First-principles data

We ran DFT (r2SCAN) on Sr$_2$RhZrO$_6$ (Fm-3m, #225) and found that its magnetization M is 0.1 μ_B/atom.
We ran r2SCAN+rVV10 shifted to the HSE06 gap on Co(CH$_4$N$_2$S)$_2$(SCN)$_2$ (P-1, #2) and found that its n$_∞$ is 1.90, its high-frequency dielectric constant is 3.61, its refractive index at a wavelength of 589 nm is 1.95, its optical anisotropy Δn in the long-wavelength limit is 0.440, its birefringence value (Δn) at λ = 589 nm is 0.475 and its constringence is 24.
When LaAuO (P4/nmm) is calculated with DFT (r2SCAN), the electron density-of-states effective mass is 1.4 m₀, the effective density of states for electrons at T = 300 K is 4.4e+19 cm^-3, the energy offset of the second conduction band from the first is 0.00 eV, the hole effective mass m$_h$* is 0.64 m₀, the effective hole mass for density of states calculations is 1.3 m₀ and the valence band effective density of states N$_v$ at 300 K is 3.8e+19 cm^-3.
We ran DFT (r2SCAN) on Ti$_2$WNi (P4/mmm, #123) and found that its volume per atom is 15 A^3/atom.
We ran mBEEF on lanthanum disulfide (Pma2, #28) and found that its volume per atom is 23 A^3/atom. Experimentally, LaS2 (Pnma) has a volume of 22.93 Å³/atom (diffraction).
When ZrGeTe (P4/nmm, #129) is calculated with hybrid DFT (HSE06), the enthalpy of formation is -0.9 eV per atom.
When W$_\text{As}$ in BaMg$_2$As$_2$O$_8$ (R-3, #148) (1-in-8 replacement) is calculated with DFT (r2SCAN) (remark: doubtful: differences from other cells or methods may come from unequal k-meshes, smearings or other settings), the highest spin moment of any atom is 0.413 μB.
We ran DFT (r2SCAN) on CaMg5Au6 (P2/m) and found that its interband imaginary permittivity ε″ at 0.5 eV is 82, its interband imaginary permittivity ε″ at 0.75 eV is 56, its interband imaginary permittivity ε″ at 1 eV is 47, its interband imaginary permittivity ε″ at 1.25 eV is 28, its interband imaginary permittivity ε″ at 1.5 eV is 21 and its interband imaginary permittivity ε″ at 2 eV is 9.9.
When HfFeGe (I4/mmm, #139) is calculated with DFT (r2SCAN), the average volume of hafnium atoms by Bader partitioning is 14.8 Å3, the average volume of iron atoms by Bader partitioning is 12.9 Å3 and the average volume of germanium atoms by Bader partitioning is 20.3 Å3.
We ran r2SCAN+rVV10 with HSE06 band edges on the Ta$_2$O$_5$(100)/MgPdF$_6$(01-12) heterointerface and found that its band offset VBM(film) − VBM(substrate) is 2.11 eV and its band offset CBM(film) − CBM(substrate) is 2.56 eV.
When ScIn$_3$ on top of GaP(001) is calculated with r2SCAN with HSE06 band edges (remark: this method failed its lab check), the electron Schottky barrier is 0.85 eV and the hole Schottky barrier is 1.38 eV.
We ran DFT (r2SCAN) on the (101) surface of CaPdBi (Pnma) and found that its surface formation energy is 0.7 J/m2.
When manganese(III) fluoride (R-3, #148) is calculated with r2SCAN+U, the mass density is 3.48 g/cm³ and the E$_{hull}$ (compound itself excluded from the hull) is 17 meV per atom. Measurements on MnF3 (triclinic, distorted rhombohedral, P-1) find a density of 3.66 g/cm³ (powder, X-ray diffraction).
When ScZr$_3$Mo$_8$ (R3m, #160) is calculated with DFT (r2SCAN), the principal component of the electric field gradient at the scandium site is 0.04 ×10²¹ V/m², the Sc-site field-gradient asymmetry parameter is 0.00, the abs(C$_Q$) for Sc is 0.237 MHz and the frequency of the uppermost Sc NQR line is 0.051 MHz.
We ran DFT (r2SCAN) on 119Sn Mössbauer spectroscopy of Ca$_2$Pd$_2$Sn (Fdd2, #43) and found that its δ(Sn) relative to CaSnO$_3$ or SnO$_2$ is 1.68 mm/s, its quadrupole splitting (QS) at the Sn site is -0.25 mm/s, its principal component of the electric field gradient at the tin site is 2.73 ×10²¹ V/m² and its Sn-site field-gradient asymmetry parameter is 0.85.
When ScMg$_3$Pd$_{12}$ (P4/mmm, #123) is calculated with DFT (r2SCAN), the C$_{11}$ is 178 GPa, the C$_{12}$ is 129 GPa, the C$_{13}$ is 133 GPa, the C$_{33}$ is 174 GPa, the C$_{44}$ is 71.8 GPa and the C$_{66}$ is 70.2 GPa.